Computed values

| formula | space group | system | functional | remark | result | experiment |
|---|---|---|---|---|---|---|
| hexagonal InFeO<sub>3</sub> | - | - | HSE06 | not the ground state | V/N 11.8 Å3/atom | volume 11.67 Å³/atom (296 K, diffraction) |
| KErO2 | R-3m | K on Er's site | r2SCAN with HSE06 band edges | further charges may be stable | ZPL (e⁻ capture at q = -1) 3.86 eV; relaxation energy for electron capture in charge state -1 1.08 eV; mean phonon energy E<sub>ph</sub> for capture of an electron by the -1 charge state 40 meV; lower-bound estimate of the Huang–Rhys parameter S for electron trapping in charge state -1 27.3; classical energy barrier to non-radiative electron capture by the defect in charge state -1 1.78 eV; free-to-bound emission peak (radiative electron capture, initial q = -1) 2.78 eV | - |
| RhV3Te8 | C2/m | - | r2SCAN+rVV10 | - | rhodium 4d density of states at the Fermi energy per eV per rhodium atom 0.18; vanadium 3d density of states at the Fermi energy per eV per vanadium atom 0.71; tellurium 5s density of states at the Fermi energy per eV per tellurium atom 0.006; tellurium 5p density of states at the Fermi energy per eV per tellurium atom 0.24 | - |
| monoclinic C<sub>11</sub>H<sub>18</sub>O<sub>3</sub> | P2<sub>1</sub> | - | r2SCAN+rVV10 | - | E_above_hull 136 meV atom⁻¹; atomization energy per atom 4.52 eV/atom; calculated density 1.27 g/cm³ | - |